TeAsCl (P3m1) by PET-MAD-S 1.6+D3(BJ) (machine-learned potential) => formation energy -0.40 eV/atom
lanthanum yttrium oxide (LaYO3) (Ibca) by r2SCAN+U ΔSCF, scaled to measurement => estimated energy of Ce³⁺'s lowest 4f-5d absorption 2.34 eV
Hf4NbGe4 (Pnma) by r2SCAN, harmonic => top of the phonon spectrum by r2SCAN 285 cm⁻¹, lowest phonon among the waves that double the cell (negative if imaginary) by r2SCAN 30 cm⁻¹, ratio of the lowest phonon gap's upper edge to its lower (1 if there is no gap) by r2SCAN 1.04, root-mean-square displacement of Ge along one axis at 0 K by r2SCAN 0.037 Å, mean frequency of Ge's vibrations by r2SCAN 195 cm⁻¹, mean force constant of Ge by r2SCAN 176 N/m
Y4C7 (P21/c), vacancy on the C sublattice (V_C), site 4e at 0.21 0.12 0.95 by r2SCAN with HSE06 band edges (remark: further charges may be stable) => zero phonon line (electron capture at charge +3) 0.87 eV, relaxation energy (electron capture at charge +3) 0.29 eV, mean phonon energy (electron capture at charge +3) 44 meV, lower bound on the Huang Rhys factor (electron capture at charge +3) 6.6, classical barrier to nonradiative capture (electron capture at charge +3) 0.30 eV, emission peak if radiative (electron capture at charge +3) 0.59 eV
Ba3Ga2N4 (Pnna), at 300 K by r2SCAN => lattice thermal conductivity 2.0 W/(m K), isotopically pure lattice thermal conductivity 2.1 W/(m K), lattice thermal conductivity in 100 nm grains 1.7 W/(m K), lattice thermal diffusivity 1.1 mm²/s, isochoric heat capacity 1.94 MJ/(m³ K), heat capacity weighted anharmonic linewidth percent of frequency 2.5
Sr2SnS3 (Immm), electrons by HSE06 + spin-orbit coupling => Seebeck coefficient at 900 K (doping 1e+18 per cm³) -669 μV/K, Seebeck coefficient at 900 K (doping 1e+19 per cm³) -471 μV/K, Seebeck coefficient at 900 K (doping 1e+20 per cm³) -276 μV/K, Seebeck coefficient at 900 K (doping 1e+21 per cm³) -92 μV/K
Rb2CuTaSe4 (Fddd), at 300 K by r2SCAN+rVV10 => median speed (heat carriers along the best direction) 1.3 km/s, median lifetime (heat carriers along the best direction) 4.6 ps
ZnTl2Cl2 (I4/mmm) by LDA => electron effective mass 0.35 m_e
CaGeSi (C2/m) by r2SCAN => states at the Fermi level 0.18 per eV per atom
CuAu2In4 (R-3m) by r2SCAN => volume 21.8 Å³/atom
InGaAs2(112) [zincblende (110)] on a RbBr(110) substrate by r2SCAN+rVV10 with HSE06 band edges => valence offset (film less substrate) 2.55 eV, conduction offset (film less substrate) -2.25 eV
Ba2Zr3O8 (C2/m) by r2SCAN => electronic permittivity 3.74, ionic permittivity 13.7, refractive index 1.93, birefringence 0.146, reflectance below the gap 0.101, electronic polarisability 24.7 Å³ per formula unit
bismuth oxide (Bi2O3) (P-421c) by r2SCAN => shear modulus 30 GPa, Young's modulus 70 GPa [experiment: Bi2O3 (β (tetragonal)): Young's modulus = 90 GPa (490 nm film on fused quartz, (021) oriented, nanoindentation)]
HgCdBr4 (P-4m2) by r2SCAN+rVV10 => hole mass (in the ab plane) 1.5 m_e, hole mass (along c) 2.4 m_e
Zr2TaNbGe2 (Immm), +1.2% biaxial strain in the (001) plane by PBEsol (remark: doubtful: the average over energy may be far from the value at the Fermi level itself, and can even change the other way) => density of states within about 0.2 eV of the Fermi level 0.490 states/eV per atom
BaCu2Sb2 (P4/nmm) by r2SCAN (remark: metallic, and in good metals electrons carry most of the heat) => electronic thermal conductivity by Wiedemann Franz at 300 K 41 W/(m K), bulk over shear modulus 2.29, longitudinal sound speed 3.75 km/s, transverse sound speed 1.97 km/s, mean sound speed 2.20 km/s, Debye temperature 228 K, minimum lattice thermal conductivity 0.52 W/(m K) [experiment: BaCu2Sb2 (ThCr2Si2/CaBe2Ge2 intergrowth, I4/mmm): Debye temperature = 246 K (single crystal, calorimetric, low-temperature heat capacity)]
Ra2PdO4 (I4/mmm) by r2SCAN => field gradient Vzz (Ra) -0.20 ×10²¹ V/m², field gradient's asymmetry (Ra) 0.00
LiGeSbO5 (C2/c) by r2SCAN => quadrupole coupling size (Ge) 12.9 MHz, highest NQR line (Ge) 2.07 MHz, field gradient Vzz (Sb) 3.55 ×10²¹ V/m², field gradient's asymmetry (Sb) 0.95, quadrupole coupling size (Sb) 46.6 MHz, highest NQR line (Sb) 12.4 MHz
KCdCl2F (P21/m) by r2SCAN+rVV10 => energy above hull 43 meV/atom, cohesive energy 3.24 eV/atom, density 3.49 g/cm³
ZnCo2Se4 (Fd-3m), electrons by HSE06 + spin-orbit coupling => Seebeck coefficient at 900 K (doping 1e+18 per cm³) -335 μV/K, Seebeck coefficient at 900 K (doping 1e+19 per cm³) -562 μV/K, Seebeck coefficient at 900 K (doping 1e+20 per cm³) -379 μV/K, Seebeck coefficient at 900 K (doping 1e+21 per cm³) -188 μV/K
K3Sr2PuO6 (C2/m) by r2SCAN+U => magnetic moment 0.25 μB/atom
MnPd14Al (P4/mmm) by r2SCAN => mean Bader basin volume (Mn) 10.6 Å³, mean Bader basin volume (Pd) 15.7 Å³, mean Bader basin volume (Al) 6.8 Å³
CrVO4-type TiPO4 (Cmcm), (010) surface, ending in P over 2 O and 2 O by r2SCAN+U => empty surface states below conduction bottom 1.15 eV, tensile surface stress averaged over directions 1.5 N/m
VHI4 (C2/c) by r2SCAN+U+rVV10 => volume 37.2 Å³/atom